Cu2Sb-type manganese aluminum germanide
functional: DFT-LDA
site magnetic moment (max.): 1.53 Bohr magnetons
magnetisation μ_0M: 0.44 T
absolute spin polarisation at the Fermi level: 70 %
energy change from FM to the most stable non-FM ordering: 8 meV per magnetic atom
experimental value: ordered moment = 1.4 μB (powder, for Mn, neutron diffraction), saturation magnetisation = 0.36 T

PtS2 (platinum disulfide), atomically thin sheet, two layers, parallel, S over a deeper S
functional: rev-vdW-DF2
electron affinity (EA): 4.85 eV

BaCuF4 [#140]
functional: r2SCAN+rVV10
magnetic moment per atom: 0.00 μ_B/atom

berndtite (tin disulfide) [#164], atomically thin sheet, 3 layers
functional: PBE+D3(BJ)
cleavage energy: 0.34 J m-2

Li4BeN2 [R-3m]
functional: r2SCAN+rVV10
crystal density: 1.67 g/cc
E_compound − E_competing phases: -15 meV atom⁻¹
cohesive energy of the solid: 3.57 eV atom⁻¹

Al3CrO6 [#8]
functional: r2SCAN+U
G: 104 GPa
modulus of elasticity: 267 GPa

B2NP [I-42d]
functional: rVV10
CBM effective mass: 0.36 mₑ

SrHfP2 [#166]
functional: HSE06+D3
magnetic moment per atom: 0.00 μ_B/atom

ZrSnS4 [I-4]
functional: GGA-PBE
remark: doubtful: it relaxed to a cell whose proportions differ from the given one's by over 8%
cell volume per atom: 32.0 Å3/atom

ReMnGe3 [#116]
functional: r²SCAN
crystal density: 9.77 g/cc
E_compound − E_competing phases: 107 meV atom⁻¹
cohesive energy of the solid: 4.44 eV atom⁻¹
density of states at the Fermi energy: 0.21 per eV per atom

In4Ga4P5As3 [#8], Cm order with 50% unlike pairs
functional: HSE06@PBE
calculated bandgap energy: 0.95 eV

zincblende aluminum arsenide, -3% uniaxial strain along [110]
functional: revPBE+D3(BJ)
calculated smallest valence-to-conduction band gap at the same k-point: 2.005 eV
experimental value: unstrained AlAs (F-43m): smallest direct gap = 3.13 eV (Gamma-Gamma)